We ran the RPA on formation and cohesion (on r²SCAN's orbitals) on IrIn2 (Fm-3m, No. 225) (remark: from fcc In) and found that its RPA formation energy is -0.215 eV atom⁻¹. We ran AM05 on Rb2AuNiF6 (Fm-3m, No. 225) and found that its electronic density of states near the Fermi level (within about 0.2 eV) is 0.133 states/eV per atom, its DOS spin polarization near EF is 90.27 % and its maximum local spin moment is 1.052 μ_B. We ran r²SCAN+rVV10 on TiAl(101) [P4/mmm] deposited on CaO(100) [Fm-3m] and found that its shortest distance across the interface is 1.89 Å and its interfacial dipole is 2.83 eV. We ran r²SCAN+rVV10 on hexagonal GST and found that its Bader volume averaged over Ge sites is 20.2 Å^3, its Bader volume averaged over Sb sites is 25.6 Å^3 and its Bader volume averaged over Te sites is 35.5 Å^3. When SrLa4Al4TiO15 (Pmma, No. 51) is calculated with r²SCAN, the E_hull is 7 meV/atom, the cohesive energy (E_coh) is 6.74 eV atom⁻¹ and the volumetric mass density is 6.23 g/cm³. We ran r²SCAN+U+rVV10 on Cs2CuVCl6 (P-3m1, No. 164) and found that its V/N is 26.0 Å³ per atom. When Na4CoAuO5 (Cmcm, No. 63) is calculated with r²SCAN+U, the mean local plus induced spin moment per Co atom is 4 μ_B. We ran HSE06 on cobalt disulfide (C2/m, No. 12) and found that its maximum magnitude of the atomic-sphere moment μ(Co) is 0.82 μ_B. As measured, CoS2 (Pa-3) has an ordered moment of 0.85 μB (for Co, neutron diffraction). We ran r²SCAN on V5MoRu2 (I4/mmm, No. 139) and found that its Bader volume averaged over V sites is 10.6 Å^3, its Bader volume averaged over Mo sites is 17.0 Å^3 and its Bader volume averaged over Ru sites is 18.9 Å^3. When CaSmCuO3Cl (P4/nmm, No. 129) is calculated with r²SCAN, the bulk elastic modulus is 82 GPa. When Tl5Br2F3 (C2/m, No. 12) is calculated with r²SCAN+rVV10, the V/N is 25.6 Å³ per atom. When ThRu2B2 (Fddd, No. 70) is calculated with r²SCAN, the mean atoms-in-molecules (AIM) charge on Th is 1.85 e, the mean atoms-in-molecules (AIM) charge on Ru is -0.53 e and the mean atoms-in-molecules (AIM) charge on B is -0.39 e. We ran HSE06+D3(BJ) on Au2Ga2S3Se (P3m1, No. 156) (pressure: 3 GPa) and found that its V/N is 21.6 Å³ per atom. When Li3Cd2AuO6 (C2/m, No. 12) is calculated with r²SCAN shifted to the HSE06 gap, the direct optical absorption onset E_onset at 1 μm⁻¹ is 3.51 eV, the calculated absorption onset energy minus bandgap is 0.52 eV, the direct optical absorption onset E_onset at 10 μm⁻¹ is 3.76 eV, the direct contribution to the absorption coefficient at 589 nm is 0.00 per μm and the ideal solar conversion efficiency of a 0.5 micron thick PV cell without phonon-assisted absorption is 1.2 %. We ran r²SCAN on La6P2Se3S (C2/m, No. 12) and found that its volumetric mass density is 5.79 g/cm³, its signed distance to the hull of all other phases (positive above) is 2 meV/atom, its cohesive energy (E_coh) is 5.61 eV atom⁻¹ and its Fermi-level density of states is 0.41 per eV per atom. We ran r²SCAN+rVV10 on C18H17FO4 (P-1, No. 2) and found that its Bader volume averaged over C sites is 9.4 Å^3, its Bader volume averaged over H sites is 6.0 Å^3, its Bader volume averaged over O sites is 14.6 Å^3 and its Bader volume averaged over F sites is 16.9 Å^3.